Lattice constant c: theory against experiment

TlAgTe2 (I-4m2): calculated: DFT (PBE) 18.98 Å; hybrid DFT (HSE06) 17.92 Å; DFT (r2SCAN) 18.73 Å | lab: 15.22 Å (298 K)
Cu2ZnGeTe4 (I-42m): calculated: DFT (PBEsol) 11.86 Å; DFT-LDA 11.72 Å; DFT (r2SCAN) 11.98 Å | lab: 11.848 Å (reported as stannite, Cu/Zn disorder likely, X-ray diffraction); 11.85 Å (powder)
Pr2O2S (P-3m1): calculated: DFT (PBEsol) 6.68 Å | lab: 6.786 Å (powder, XRD pattern fitting); 6.825 Å (hexagonal); 6.827 Å (powder XRD)
MgSnF6 (R-3): calculated: hybrid DFT (HSE06) 13.69 Å; DFT (r2SCAN) 13.75 Å | lab: 13.58 Å (LiSbF6 type)
Sr2ZnN2 (I4/mmm): calculated: DFT (r2SCAN) 12.81 Å; DFT (PBEsol) 12.71 Å | lab: 12.935 Å (diffraction)
Zr2InC MAX phase: calculated: PBE0 15.03 Å; DFT (PBE) 15.1 Å; DFT (r2SCAN) 15.04 Å | lab: 14.91 Å (H phase (Cr2AlC type)); 14.9 Å (Cr2AlC type)
Cs2PtC2 (P-3m1): calculated: DFT (PBE) 5.238 Å; DFT (PBEsol) 5.198 Å; DFT (r2SCAN) 5.213 Å | lab: 5.229 Å (diffraction)
HfRe2 (P63/mmc): calculated: DFT (PBEsol) 8.562 Å; DFT (r2SCAN) 8.592 Å; DFT (PBE) 8.629 Å | lab: 8.611 Å (C14); 8.584 Å; 8.593 Å (MgZn2 type (C14)); 8.593 Å (C14)
CeOBr (P4/nmm): calculated: DFT (PBEsol) 7.673 Å | lab: 7.487 Å
Cs2NbF6 (P-3m1): calculated: DFT (PBE) 5.15 Å; DFT (PBEsol) 4.961 Å | lab: 5.001 Å (293 K, diffraction)
CeCr2CSi2 (P4/mmm): calculated: DFT (r2SCAN) 5.245 Å; DFT (PBEsol) 5.21 Å | lab: 5.287 Å (diffraction); 5.29 Å (polycrystal, powder XRD)
Ti5AlSb2 (I4/mcm): calculated: DFT (r2SCAN) 5.21 Å | lab: 5.367 Å (tetragonal)
PrAlH6 (R-3m): calculated: DFT (PBEsol) 6.089 Å | lab: 6.212 Å (powder, diffraction refinement)
Sr2CuInO3Se (P4/nmm): calculated: hybrid DFT (HSE06) 15.89 Å | lab: 15.821 Å (powder XRD)
UB2 (P6/mmm): calculated: DFT (PBEsol) 3.979 Å; DFT (r2SCAN) 4.022 Å; DFT-LDA 3.979 Å | lab: 3.988 Å (AlB2 type); 3.989 Å (hexagonal); 3.987 Å (AlB2 type)
BaZnBi2 (I4/mmm): calculated: DFT (r2SCAN) 24.13 Å | lab: 21.98 Å (SrZnBi2 type, single crystal, X-ray diffraction)